1. wurtz-stannite Ag2CdGeS4: HSE06 theoretical smallest direct gap 1.76 eV, theoretical band gap in the presence of spin-orbit coupling 1.75 eV [expt.: Ag2CdGeS4 (orthorhombic): band gap 2.32 eV; Ag2CdGeS4 (Pna21): band gap 2.32 eV (UV/vis/NIR diffuse reflectance)]
2. Th2Ta6O19 (#193): HSE06 theoretical smallest direct gap 4.98 eV, theoretical band gap in the presence of spin-orbit coupling 4.75 eV, theoretical direct band gap with SOC 4.88 eV
3. C18H14F2N2Si (#2): HSE06 theoretical smallest direct gap 3.01 eV, theoretical band gap in the presence of spin-orbit coupling 2.94 eV
4. Al2NbO5 (#2): r2SCAN theoretical smallest direct gap 0.60 eV
5. Cs2NaAuBr6 (#139): r2SCAN+rVV10 theoretical smallest direct gap 0.84 eV, theoretical band gap in the presence of spin-orbit coupling 0.70 eV
6. Ag8Hg3Sn4ReSe16 (P1): HSE06 theoretical smallest direct gap 0.59 eV
7. GeCPH6Cl3 (#1): r2SCAN+rVV10 theoretical smallest direct gap 3.48 eV
8. Rb2NaAsO4 (P21/m): HSE06 theoretical smallest direct gap 5.48 eV, theoretical band gap in the presence of spin-orbit coupling 5.46 eV
9. Bi3MnS6 (#11): r2SCAN theoretical smallest direct gap 0.64 eV, theoretical band gap in the presence of spin-orbit coupling 0.57 eV
10. LiNbTeO6 (#146): HSE06 theoretical smallest direct gap 4.26 eV, theoretical band gap in the presence of spin-orbit coupling 3.94 eV, theoretical direct band gap with SOC 4.26 eV
11. Sr2Ta2O7 (#63): HSE06 theoretical smallest direct gap 4.46 eV, theoretical band gap in the presence of spin-orbit coupling 4.43 eV [expt.: band gap 4.6 eV, band gap 4.6 eV (powder)]
12. CsScSe4 (#125): HSE06 theoretical smallest direct gap 1.49 eV, theoretical band gap in the presence of spin-orbit coupling 0.92 eV
13. Ta3Sb(PO4)6 (#146): HSE06 theoretical smallest direct gap 3.58 eV, theoretical band gap in the presence of spin-orbit coupling 3.51 eV, theoretical direct band gap with SOC 3.51 eV
14. CeP2O6F2 (P-3m1): HSE06 theoretical smallest direct gap 3.15 eV, theoretical band gap in the presence of spin-orbit coupling 3.03 eV
15. Na2Li2B2O5 (#63): r2SCAN theoretical smallest direct gap 5.12 eV
16. AgCuAsS4 (#82): HSE06 theoretical smallest direct gap 0.77 eV
17. FeGa2O4 (I41/amd): HSE06 theoretical smallest direct gap 2.16 eV
18. Ag2GaAlO4 (#164): HSE06 theoretical smallest direct gap 3.84 eV, theoretical band gap in the presence of spin-orbit coupling 2.44 eV
19. Cs2RbHoF6 (P21/c): HSE06 (remark: 4f levels left out) theoretical smallest direct gap 8.57 eV
20. Cs2Rb3TlCl6 (#12): HSE06 theoretical smallest direct gap 5.28 eV, theoretical band gap in the presence of spin-orbit coupling 4.96 eV, theoretical direct band gap with SOC 4.99 eV
21. C16H24Cl2N2O4 (#2): r2SCAN+rVV10 theoretical smallest direct gap 1.83 eV
22. BaAg2SnSe2S2 (#5): r2SCAN+rVV10 theoretical smallest direct gap 0.89 eV, theoretical band gap in the presence of spin-orbit coupling 0.53 eV